DFT results

tetragonal CaLaBi (I4/mmm, No. 139) / r2SCAN+rVV10 / mean interband ε″ (800–2500 nm): 12
rhombohedral In4AlN5 (R3m, No. 160) / MACE-MPA-0 (machine-learned potential) / lowest zone-centre optic mode frequency (negative when imaginary): 53.80 cm^-1
NiAs-type BaO, at 300 K / r²SCAN / lattice thermal conductivity along the a axis: 4.2 W m-1 K-1 / b-axis lattice thermal conductivity: 4.2 W m-1 K-1 / lattice thermal conductivity κl in the c direction: 5.0 W m-1 K-1; vs expt.: BaO (Fm-3m): thermal conductivity 3 W/(m K) (ceramic, 298 K)
hexagonal FeNi6Zn2 (P-62m, No. 189) / r²SCAN / Fermi-level DOS projected onto Fe 3d orbitals (per eV per Fe atom): 0.31 / Fermi-level DOS projected onto Ni 3d orbitals (per eV per Ni atom): 0.75 / Fermi-level DOS projected onto Zn 3d orbitals (per eV per Zn atom): 0.012
Na2AuBi (Cmcm), holes / HSE06 + SOC / thermopower at 300 K for a doping level of 1e+18 cm⁻³: 450 μV K⁻¹ / thermopower at 300 K for a doping level of 1e+19 cm⁻³: 257 μV K⁻¹ / thermopower at 300 K for a doping level of 1e+20 cm⁻³: 98 μV K⁻¹ / thermopower at 300 K for a doping level of 1e+21 cm⁻³: 55 μV K⁻¹
scheelite-type ThGeO4 / r²SCAN / avg. on-site spring constant k of Th: 286 N/m / avg. on-site spring constant k of Ge: 527 N/m / avg. on-site spring constant k of O: 219 N/m
trigonal Hf2ZrS4Se2 (P3m1, No. 156), As-for-Se substitution (As_Se) (next to 3 Hf), 1 in 8 / SOGGA / computed occupied-unoccupied gap: 0.000 eV
CaIn2Bi (P4/mmm), neutral In vacancy, 32-atom cell, from the pure elements / vdW-DF-C09 (remark: doubtful: it includes the strain energy of another functional's geometry) / formation energy: 0.73 eV
orthorhombic MgCu6Al6 (Immm, No. 71) / r²SCAN / L* (CIELAB colour): 84 / colour parameter a*: 0.00 / CIELAB b* (+ yellow, − blue): -4 / chroma C*: 4
trigonal Y2Rh12As7 (P-3, No. 147) / r²SCAN / density of states at the Fermi level: 0.67 per eV per atom
trigonal TaMoS3Te (P3m1, No. 156) / HSE06+D3(BJ) / volume per atom: 18.8 Å³ per atom
Bi2In4S9(100) [P21/m]/Bi2O2Se(103) [I4/mmm] interface / r2SCAN+rVV10 / work of interfacial separation: 0.420 J m⁻² / shortest distance across the interface: 2.60 Å / potential step due to the interface dipole: 1.36 eV
tetragonal Sc4TiAu5 (P4/mmm, No. 123) / r²SCAN / mean Sc Bader volume: 10.9 Å³ / mean Ti Bader volume: 11.5 Å³ / mean Au Bader volume: 26.9 Å³
rhombohedral Sc2InAlN4 (R-3m, No. 166), +1.5% biaxial strain in the (0001) plane / DD-r2SCANH / computed lowest direct band-gap energy E_dir: 3.485 eV
cubic Sc2O3 (Ia-3, No. 206), N-for-O substitution complexed with a vacancy on the O sublattice (N_O–V_O) / HSE06 / pairing energy for Fermi energy at mid-gap (positive if bound): 0.84 eV / pairing energy for Fermi energy at the conduction band edge (positive if bound): -0.17 eV / pairing energy for neutral defects (positive if bound): 2.44 eV
orthorhombic NdTaO4 (Cmc21, No. 36) / r2SCANh / static k value: 43.4; vs expt.: NdTaO4 (M-type fergusonite, I2/a, C2/c): static permittivity 18.7 (ceramic, 300 K, infrared reflectivity fit)
tetragonal RbKIn2Cl8 (I-4, No. 82) / r2SCAN+rVV10 / E_f: -1.75 eV atom⁻¹
monoclinic Cu2AlS3 (Cc, No. 9) / r²SCAN / zz component of the Al electric-field-gradient tensor in its principal axis system: -0.85 ×10²¹ V/m² / asymmetry parameter η of the Al EFG tensor: 0.83 / Al quadrupolar coupling constant CQ (absolute value): 3.01 MHz / highest Al NQR frequency: 0.819 MHz
rhombohedral La4Mg3Sn (R-3m, No. 166) / r²SCAN / real part of the dielectric function at 633 nm: -3.0 / imaginary relative permittivity (2nk) at 633 nm: 19
monoclinic TlIn3S5 (C2/m, No. 12), at 300 K / r²SCAN / Λ_median of heat-carrying phonons: 2.8 nm / median speed of heat-carrying phonons: 1.4 km s⁻¹ / τ_median of heat-conducting phonons: 2.1 ps
orthorhombic Li2GeO3 (Cmc21, No. 36), C-for-O substitution (C_O), site 4a at 0 0.37 0.86 / r2SCAN with HSE06 band edges (remark: further charges may be stable) / 0–0 transition energy for hole capture starting from charge state -1: 3.02 eV / relaxation energy for hole capture in charge state -1: 1.05 eV / average phonon energy ⟨ħω⟩ for hole trapping at a defect of charge -1: 57 meV / lower bound on the Huang–Rhys factor S for hole capture in charge state -1: 18.5 / classical activation energy for non-radiative capture of a hole by the defect with charge -1: 0.92 eV / free-to-bound emission peak (radiative hole capture, initial q = -1): 1.97 eV
monoclinic HfZrSe4 (P2/m, No. 10) / r2SCAN+rVV10 / magnetization M: 0.00 μ_B/atom
monoclinic LaYTa2O8 (P2, No. 3), +2.4% biaxial strain in the (001) plane / GGA-PBEsol (remark: without LO-TO splitting) / ω_max(Γ): 770 cm^-1
tetragonal Be5Te3Se2 (I-4m2, No. 119), vacancy on the Se sublattice (V_Se) / r2SCAN with HSE06 band edges / ZPL of the conduction-band-to-defect transition (initial charge state +2): 1.37 eV / Franck–Condon relaxation energy on electron trapping by the +2 charge state: 0.38 eV / mean phonon energy ħω for electron capture at q = +2: 28 meV / lower bound to the Huang-Rhys S factor for electron capture at a centre in charge state +2: 13.4 / classical barrier for nonradiative electron capture in the +2 charge state: 0.65 eV / photoluminescence peak energy for radiative recombination of a conduction-band electron with the defect in charge state +2: 0.99 eV